Calculated properties

TlVF8 (Amm2) / DFT-HSE06 / density: 4.955 g/cm³ / mean distance to the nearest neighbour: 1.900 Å / lattice constant a: 7.022 Å / lattice constant b: 6.259 Å / lattice constant c: 6.212 Å / mean distance from the V site to its 6 nearest neighbours: 1.791 Å
PtAg2 (Cmcm) / rSCAN / density of states within about 0.2 eV of the Fermi level: 0.274 states/eV per atom
tetragonal Ta4V13Cr3B16 (#87), substrate: TiN(001) / DFT-r2SCAN / strain at the best simple match to TiN(001): 22.9 % / smallest cell that fits TiN(001) within 2%: 116 Å²
monoclinic CuNb3O8 (#14) / DFT-r2SCAN / nearest neighbours (Nb–O): 1.84 Å / nearest neighbours (Cu–O): 2.08 Å
tetragonal GaCrSbO6 (#102) / r2SCAN+U / rms displacement along one axis at 298 K (Ga): 0.060 Å / rms displacement along one axis at 298 K (Cr): 0.053 Å / rms displacement along one axis at 298 K (Sb): 0.051 Å / rms displacement along one axis at 298 K (O): 0.069 Å
rhombohedral ScWC2 (#166), spin-orbit: if heavy / Eliashberg theory (on r2SCAN's linear response, with PBEsol's spin-orbit correction) / superconducting temperature by isotropic Eliashberg theory: 17.2 K / superconducting temperature by anisotropic Eliashberg theory in r2SCAN, with any correction for spin-orbit coupling: 18.3 K / electron-phonon coupling λ: 1.60 / logarithmic mean energy of the phonons that couple in r2SCAN, with any correction for spin-orbit coupling: 12.8 meV / Sommerfeld coefficient γ in r2SCAN, with any correction for spin-orbit coupling: 10.22 mJ/(mol K²) / London penetration depth without defects in r2SCAN, with any correction for spin-orbit coupling: 61 nm
Ba2GdUO6 (C2/m) / DFT-HSE06 / calculated band gap: 3.9 eV
monoclinic Nb6C2ON3 (#8) / DFT-PBEsol / volume: 11 Å³ per atom
cubic Li3In (#225), 3 GPa / BEEF-vdW (remark: doubtful: the result may have an error that comes from the set-up or the analysis; without LO-TO splitting) / top optical phonon: 467 cm⁻¹
trigonal CaMn2P2 (#164), +0.75% strain applied along the [0001] axis / DFT-PBEsol / net moment: 0.7 μB per atom
monoclinic KTlTe5 (#8) / r2SCAN+rVV10 / reflectance (450 nm): 50 % / reflectance (550 nm): 48 % / reflectance (633 nm): 49 % / reflectance (650 nm): 50 %
orthorhombic TiTa6Mo5 (#65) / the bands' velocities (r2SCAN, with PBEsol's spin-orbit correction) / plasma energy in r2SCAN, with any correction for spin-orbit coupling: 5.10 eV
monoclinic Cu2SiS3 (Cc), Ni on Cu's site, site 4a at 0 0.25 0.5, in the growth that favours it most / r2SCAN with HSE06 band edges / formation energy with Fermi level at valence band top (charge +1): 0.29 eV / formation energy with Fermi level at valence band top (charge 0): 1.03 eV / formation energy with Fermi level at valence band top (charge -1): 2.70 eV
tetragonal AgAl3As2Te2 (#115) / HSEsol / electronic permittivity: 7.84 / lowest optical vibration at Γ: 36 cm⁻¹ / highest vibration at Γ, with the longitudinal shift: 387 cm⁻¹
monoclinic LiTi2Cl6 (#12) / r2SCAN+U+rVV10 / hole mass (along b): 2.9 m_e / hole mass (along a): 9.8 m_e
GaAlSb2 (P-4m2), interstitial H / r2SCAN+rVV10 with HSE06 band edges / zero phonon line (hole capture at charge 0): 0.76 eV / relaxation energy (hole capture at charge 0): 0.27 eV / mean phonon energy (hole capture at charge 0): 149 meV / classical barrier to nonradiative capture (hole capture at charge 0): 0.22 eV / emission peak if radiative (hole capture at charge 0): 0.48 eV / emission width at 300 K (hole capture at charge 0): 0.47 eV
tetragonal BaCa2YPt (#123) / DFT-r2SCAN / energy of formation: -0.5 eV per atom
rhombohedral Ca2PdAl3 (#166) / DFT-PBEsol / lowest optical phonon at the zone centre (negative if imaginary): 112.8 cm⁻¹ / resistivity from phonons at 300 K (in the basal plane): 14.89 μΩ cm / resistivity from phonons at 300 K (along c): 14.43 μΩ cm / electron-phonon coupling constant λ: 0.328 / electrons' mean free path at 300 K: 9.653 nm
monoclinic RbAuSeS2 (#15) / DFT-r2SCAN / lowest optical phonon at the zone centre (negative if imaginary): 15.69 cm⁻¹ / mean electronic relative permittivity: 5.043 / long-wavelength refractive index (mean over directions): 2.246
trigonal Ba3FeSn2O9 (#164) / DFT-HSE06 / sizes of the largest moments within atomic spheres (Fe): 3.70 μB
beta-Ba3Ge4 (#136) / DFT-r2SCAN / electrons per atom (filled shells, Ba 5p): 6.0 / band centre from the valence band top (filled shells, Ba 5p): -13.86 eV / electrons per atom (filled shells, Ge 4s): 1.6 / band centre from the valence band top (filled shells, Ge 4s): -7.77 eV / electrons per atom (filled shells, Ge 4p): 3.3 / band centre from the valence band top (filled shells, Ge 4p): -2.12 eV
Sc4ZnGa3 (Pmm2) / DFT-r2SCAN / magnetisation: 0.10 T / spin polarisation at Fermi level: 17 %
monoclinic Eu5Ru2O12 (#12) / PBEsol+U / total infrared intensity: 22093 km/mol / highest polar longitudinal frequency: 702 cm-1
monoclinic LiCuFeSnS4 (#7) / DFT-r2SCAN / bulk modulus: 55 GPa
orthorhombic Mg3SeS2 (#71), at 600 kelvin / DFT-r2SCAN / frequency below which heat is carried (50%): 64 cm-1 / frequency below which heat is carried (90%): 193 cm-1
tetragonal V5MoAl2 (#115) / DFT-r2SCAN / quadrupole coupling size (Al): 0.297 MHz / highest NQR line (Al): 0.086 MHz
tetragonal Ta5W4Zn(101) (#123), film thickness 9.5 Å / DFT-r2SCAN / work function: 3.9 eV
B1 lanthanum antimonide / DFT-r2SCAN / energy of formation: -1.5 eV per atom [experiment: formation enthalpy = -261.1 kJ/mol, or -1.353 eV/atom (300 K, direct-reaction isoperibol calorimetry)]
monoclinic Na2Ni(PO4)F (#14) / r2SCAN+U shifted to the HSE06 gap / refractive index at 589 nm (along c): 1.59 / refractive index at 589 nm (along b): 1.60 / refractive index at 589 nm (perpendicular to the bc plane): 1.60
trigonal La6Ti3S14 (#143) / DFT-r2SCAN / gap slope with pressure: -3.1 meV/GPa / calculated gap slope with log volume: 0.19 eV / calculated least direct gap slope with log volume: 0.19 eV / log moment slope with log volume: 0.20 / hydrostatic bulk modulus: 62.5 GPa
trigonal BaGaSn (#156) / DFT-r2SCAN / interband ε2 (3 eV): 14 / interband ε2 (5 eV): 7.8
triclinic magnesium indium selenide (#2) / r2SCAN+rVV10 / electron mass (at 5° from the normal to the ac plane): 0.16 m_e / electron mass (across that direction): 0.17 m_e